Computed values

Hf2CoGa (P21/m) by r²SCAN → absolute value of the nuclear quadrupole coupling constant of gallium 32.9 MHz, maximum gallium nuclear quadrupole resonance (NQR) frequency 16.7 MHz
4H-SiC(0001) substrate with an Mo(110) contact and interstitial fluorine at their interface, 0.61·10¹⁴ at./cm² by r²SCAN (remark: another sort of site lies lower; the contact is strongly strained; the reference site may not be converged; an idealized interface; this method failed its lab check on Si and Ge) → interface segregation energy relative to bulk 4H-SiC -3.89 eV, interface segregation energy E_seg with respect to bulk Mo -4.17 eV
Ni3TeSe (P21/m, no. 11) by r²SCAN → V_zz(Te) -10.9 ×10²¹ V/m², Te quadrupolar asymmetry parameter η_Q 0.72, V_zz(Se) -2.09 ×10²¹ V/m², Se quadrupolar asymmetry parameter η_Q 0.20
Ti2CuGe (P4/mmm, no. 123), under biaxial strain of +0.5% in the (001) plane by PET-OMat-S (machine-learned potential) → lowest q = 0 optical phonon frequency ν_opt (minus sign if imaginary) 118.8 cm⁻¹
HgCd3O4 (Pmmm) by DFT-LDA → lowest q = 0 optical phonon frequency ν_opt (minus sign if imaginary) 75.93 cm⁻¹
Co6Pt2C (Fm-3m, no. 225), double counting: fixed, bands: r2scan, kelvin: 600 by r²SCAN+DMFT at 600 K with a fixed double counting, paramagnetic → charge gap of the paramagnetic DMFT solution 0.0 eV, largest dynamically screened local magnetic moment along a single axis in the paramagnetic phase (DMFT) 0.55 Bohr magnetons, highest DMFT-calculated instantaneous local moment along the quantization axis 1.53 Bohr magnetons
InAl(BO3)2 (R-3, no. 148), p-type conduction by HSE06 with spin–orbit coupling → Seebeck coefficient S at T = 600 K and doping concentration 1e+18 cm⁻³ 862 μV K⁻¹, Seebeck coefficient S at T = 600 K and doping concentration 1e+19 cm⁻³ 664 μV K⁻¹, Seebeck coefficient S at T = 600 K and doping concentration 1e+20 cm⁻³ 466 μV K⁻¹, Seebeck coefficient S at T = 600 K and doping concentration 1e+21 cm⁻³ 269 μV K⁻¹
K3SH (Pm-3m, no. 221) by r²SCAN → calculated lowest direct band-gap energy E_dir 3.690 eV
δ-Ni2Si by r²SCAN → average linear TEC at T = 1000 K 12.1 ppm/°C, average linear TEC at T = 1300 K 12.1 ppm/°C
AlN, Na migration by the interstitial mechanism, wurtzite, charge +1 by CCSD(T) embedded in RPA+ (remark: r2SCAN's barrier changed by +0.40 eV from the smaller supercell to the larger, so it may not be converged in the cell's size; r2SCAN's value in the smaller cell, where this and the later corrections are taken, differs from the larger cell's by 0.42 eV; this method missed its lab check) → (0 0 1) in-plane migration barrier 1.58 eV
ScCuPb (F-43m) by GGA-PBEsol → electronic density of states near the Fermi level (within about 0.2 eV) 0.175 states/eV per atom, mean Fermi speed 4.097 10⁵ m/s, VRH shear modulus G 50.22 GPa, Hill Young's modulus E_H 125.9 GPa, C11 148.4 GPa, C12 53.66 GPa
BiTiS2 (P3m1) by r²SCAN+rVV10 → ε_2^inter(0.5 eV) 57, ε_2^inter(0.75 eV) 31, ε_2^inter(1 eV) 19, ε_2^inter(1.25 eV) 14, ε_2^inter(1.5 eV) 13, ε_2^inter(2 eV) 9.1
Cmcm ZrSi(001) on I-43d Sc4C3(110), fit 2 by r²SCAN+rVV10 → shortest distance across the interface 1.81 Å, dipole-induced potential shift at the interface 0.630 eV
Y2ScAl2 (P4/mbm, no. 127) by r²SCAN → orbital-resolved DOS at E_F for Y 4d (eV⁻¹ per Y atom) 0.91, orbital-resolved DOS at E_F for Sc 3d (eV⁻¹ per Sc atom) 0.98, orbital-resolved DOS at E_F for Al 3p (eV⁻¹ per Al atom) 0.42
Mn6Te5S (R32, no. 155) by HSE (remark: not the ground state; doubtful: it relaxed to a cell whose proportions differ from the given one's by over 8%) → largest atomic spin magnetic moment 4.675 Bohr magnetons
Cs3Rb2NpF9 (P-3m1, no. 164) by r²SCAN → enthalpy of formation -3.3 eV/atom
NaIBr (C2/m) by HSE → calculated E_g^dir 2.23 eV, calculated band gap including spin-orbit coupling 2.15 eV, calculated minimum vertical band gap in the presence of SOC 2.17 eV
AgZnNbO4 (I-4, no. 82), under biaxial strain of +0.75% in the (001) plane by PET-OMat-S+D3(BJ) (machine-learned potential) → mean atomic volume 17 Å³ per atom
Mg8Zn3Ga2 (Cmmm) by r²SCAN → mean Bader charge on magnesium atoms 1.45 e, mean Bader charge on zinc atoms -1.88 e, mean Bader charge on gallium atoms -2.96 e
YBiSe3 (R3m, no. 160) by r²SCAN+rVV10 → E_above_hull 36 meV/atom, atomization energy per atom 4.28 eV/atom, theoretical density 6.22 g/cm^3, spin-orbit-corrected formation energy per atom -1.228 eV/atom
CsCr3O8 (Pnma, no. 62) by r²SCAN+U → mean atomic volume 15 Å³ per atom [measured: volume = 15.12 Å³/atom (diffraction)]
Fe3Ni4Ga (I4/mmm), neutral Ga-on-Fe antisite (next to 4 Ga and 8 Ni), 32-atom cell, from the pure elements by GGA-PBEsol → defect formation enthalpy ΔH_f -0.2 eV
ScTiNi4Ga2 (P-6m2) by r²SCAN → orbital-resolved DOS at E_F for Sc 3d (eV⁻¹ per Sc atom) 0.68, orbital-resolved DOS at E_F for Ti 3d (eV⁻¹ per Ti atom) 1.28, orbital-resolved DOS at E_F for Ni 3d (eV⁻¹ per Ni atom) 0.44, orbital-resolved DOS at E_F for Ga 4s (eV⁻¹ per Ga atom) 0.026, orbital-resolved DOS at E_F for Ga 4p (eV⁻¹ per Ga atom) 0.64
Ba2Ni3F10 (C2/m) by r²SCAN+U → square root of the per-axis mean-square displacement (MSD) of Ba at 0 K 0.038 Å, square root of the per-axis mean-square displacement (MSD) of Ni at 0 K 0.040 Å, square root of the per-axis mean-square displacement (MSD) of F at 0 K 0.064 Å
Zn(BF4)2 (C2/c, no. 15) by r²SCAN+rVV10 → square root of the per-axis mean-square displacement (MSD) of Zn at 298 K 0.162 Å, square root of the per-axis mean-square displacement (MSD) of B at 298 K 0.153 Å, square root of the per-axis mean-square displacement (MSD) of F at 298 K 0.172 Å
K2Cu2USe4 (C2/m, no. 12) by r²SCAN+rVV10 → K 3p electron count per atom (filled states) 6.0, VBM-referenced center of mass of the occupied K 3p partial DOS -14.68 eV, Cu 3d electron count per atom (filled states) 9.8, VBM-referenced center of mass of the occupied Cu 3d partial DOS -2.38 eV, U 6d electron count per atom (filled states) 2.5, U 5f electron count per atom (filled states) 2.9
Zr(PO4)F (C2/c, no. 15), chlorine incorporated on the oxygen sublattice, on the 8f position with (x, y, z) = (0.16, 0.01, 0.41) by r²SCAN with HSE06 band edges → ZPL position for hole capture by a center of charge -1 4.30 eV, structural relaxation energy after a defect of charge -1 captures a hole 1.47 eV, mean energy of the phonons coupled to hole capture by a centre of charge -1 89 meV, lower limit on the Huang–Rhys factor for hole capture by a center of charge -1 16.6, classical hole capture barrier from the configuration coordinate diagram (initial charge -1) 1.36 eV, PL band maximum ħω_max for radiative capture of a VBM hole in charge state -1 2.83 eV
Fr2RbBiF6 (P21/c) by r²SCAN → enthalpy of formation -2.8 eV/atom
Bi2PtIrO8 (P2/m, no. 10) by r²SCAN → largest spin magnetic moment in an atom-centered sphere 0.55 Bohr magnetons
Li3LaS3 (R-3, no. 148) by r²SCAN → calculated VBM–CBM gap 3.4 eV
CaSnSe2 (R-3m) by r²SCAN → hole effective mass (harmonic mean over directions) 0.273 m0
Zr2VFe3 (P63/mmc, no. 194), tin incorporated on the vanadium sublattice, site fraction 1/6 by GGA-PBEsol → electronic density of states near the Fermi level (within about 0.4 eV) 1.086 states/eV per atom, spin polarization around the Fermi energy -14.57 %, net μ_spin per cell 15.52 Bohr magnetons, largest atomic spin magnetic moment 1.313 Bohr magnetons